Computed values

With DFT-PBE, we obtain for Cr₂SrO₄ (#227) a crystallographic density D_x of 4.77 g cm⁻³ and an E_coh of 5.34 eV/atom.
With DFT (r2SCAN), we obtain for SmAu2Ge2 (P21/m) a crystallographic density D_x of 11.26 g cm⁻³ and a D(E_F) of 0.27 per eV per atom.
Calculations on double perovskite Ba2NiMoO6 (Fm-3m) with r2SCAN+U yield a crystallographic density D_x of 6.64 g cm⁻³ and a decomposition energy (negative if stable) of -23 meV per atom.
With DFT (r2SCAN), we obtain for HgPbP₂Se₆ (#2) a crystallographic density D_x of 5.66 g cm⁻³, a decomposition energy (negative if stable) of 6 meV per atom and an E_coh of 2.82 eV/atom.
With DFT (r2SCAN), we obtain for CoNa₄H₆ (#229) a crystallographic density D_x of 1.80 g cm⁻³, a decomposition energy (negative if stable) of 92 meV per atom, an E_coh of 2.30 eV/atom and a D(E_F) of 0.13 per eV per atom.
Calculations on Pt (Fm-3m) with DFT-PBEsol yield a crystallographic density D_x of 21.57 g cm⁻³, an average nearest-neighbor distance ⟨d_NN⟩ of 2.769 Å, a unit cell dimension a of 3.916 Å and a mean distance between the platinum site and the 12 closest atoms of 2.769 Å. As measured, it has a density of 21.45 g/cm³ (native platinum) and a = 3.92 Å (fcc).
With DFT-PBEsol, we obtain for C15 Pt₂Ca (#227) a crystallographic density D_x of 13.00 g cm⁻³, an average nearest-neighbor distance ⟨d_NN⟩ of 2.843 Å, a unit cell dimension a of 7.603 Å and a mean distance between the platinum site and the 6 closest atoms of 2.688 Å. In the lab, Pt2Ca (Fd-3m) shows a = 7.598 Å (Cu2Mg type).
With DFT (r2SCAN), we obtain for AgWO₃(OH)·H₂O (#4) a crystallographic density D_x of 5.91 g cm⁻³, a decomposition energy (negative if stable) of 26 meV per atom and an E_coh of 4.61 eV/atom.
Calculations on BiCl3 (Pnma) with r2SCAN+D4 yield a crystallographic density D_x of 4.92 g cm⁻³. As measured, BiCl3 (phase not stated) has a density of 4.75 g/cm³ (298 K).
Calculations on ordered W₀.₅Mo₀.₅F₃ (#148) with r2SCAN+U yield a crystallographic density D_x of 5.75 g cm⁻³.
With r2SCAN+rVV10, we obtain for nitratine (NaNO₃) (#167) a crystallographic density D_x of 2.38 g cm⁻³, a decomposition energy (negative if stable) of -254 meV per atom and an E_coh of 3.94 eV/atom. In the lab, NaNO3 (R-3c) shows a density of 2.2606 g/cm³ (soda niter, X-ray) and a cohesive energy of 1795.4 kJ/mol, or 3.7216 eV per atom (298 K).
Calculations on CaLa2SnO6 (P21/c) with DFT (r2SCAN) yield a crystallographic density D_x of 6.17 g cm⁻³, a decomposition energy (negative if stable) of -9 meV per atom and an E_coh of 6.15 eV/atom.
Calculations on ordered Ba₀.₅Ca₀.₅Cl₄ (#2) with r2SCAN+rVV10 yield a crystallographic density D_x of 2.69 g cm⁻³ and an E_coh of 3.26 eV/atom.
With DFT (r2SCAN), we obtain for FeCoBaCsO₄ (#12) a crystallographic density D_x of 5.43 g cm⁻³ and an E_coh of 4.76 eV/atom.
Calculations on beta-NbH with DFT (r2SCAN) yield a crystallographic density D_x of 7.51 g cm⁻³, an E_coh of 4.66 eV/atom and a D(E_F) of 0.25 per eV per atom. Experiment gives NbH (phase not stated) a density of 7.6 g/cm³.
Calculations on Li2NiP (P63/mmc) with DFT-PBE yield a crystallographic density D_x of 3.32 g cm⁻³, a decomposition energy (negative if stable) of 8 meV per atom, an E_coh of 3.48 eV/atom and a D(E_F) of 0.52 per eV per atom.